## KRbAsOF5 (space group Imm2)
MS-PBEl results
E_f: -2.3 eV per atom

## C16H12O11U (space group P-1)
r²SCAN+rVV10 results
E_f: -0.8 eV per atom

## hexagonal erbium silver germanide (ErAgGe) (space group P6̄2m, #189)
r²SCAN results
E_f: -0.7 eV per atom

## rhombohedral CuIn₄SSb₄ (space group R3m, #160)
BLYP results
remark: doubtful: it includes the strain energy of another functional's geometry
E_f: -0.1 eV per atom

## Pb2NbIrO6 (space group Fm-3m)
SevenNet-l3i5 (machine-learned potential) results
E_f: -1.4 eV per atom

## orthorhombic rubidium cerium telluride (Rb₂Ce₂Te₅) (space group Cmce, #64)
r²SCAN+rVV10 results
E_f: -1.4 eV per atom

## MnₓSc₁₋ₓNi (x = 0.233) (space group Pm3̄m, #221), random mixed crystal
r²SCAN results
E_f: -0.4 eV per atom

## rhombohedral vanadium hafnium tantalum selenide (VHfTaSe₆) (space group R3, #146)
SevenNet-l3i5 (machine-learned potential) results
remark: doubtful: it includes the strain energy of another functional's geometry
E_f: -0.9 eV per atom

## orthorhombic cobalt rhodium germanide (CoRhGe₂) (space group Pmc2₁, #26)
r²SCAN results
E_f: -0.3 eV per atom

## orthorhombic TaGa₂ intermetallic (space group Cmcm, #63)
r²SCAN results
E_f: -0.2 eV per atom

## CaCo2O6 (space group P-31m)
GGA-PBEsol results
E_f: -1.4 eV per atom

## ScTiCu (space group Cmmm)
PET-OMat-S (machine-learned potential) results
E_f: -0.1 eV per atom

## PdPaI6 (space group C2/m)
r²SCAN+rVV10 results
E_f: -0.8 eV per atom

## tetragonal ordered SrCd₁.₅Zn₀.₅Ga₂ (space group P4̄m2, #115)
HSE results
E_f: -0.3 eV per atom

## monoclinic ordered Ca₂Sn₀.₅Ge₀.₅P₂ (space group Cm, #8)
GGA-PBEsol results
E_f: -0.8 eV per atom

## trigonal Pt₂Al₃ intermetallic (space group P3̄m1, #164)
r²SCANh results
E_f: -1.2 eV per atom
measured: formation enthalpy = -475 kJ/mol (quoted from the de Boer and Pretorius compilations)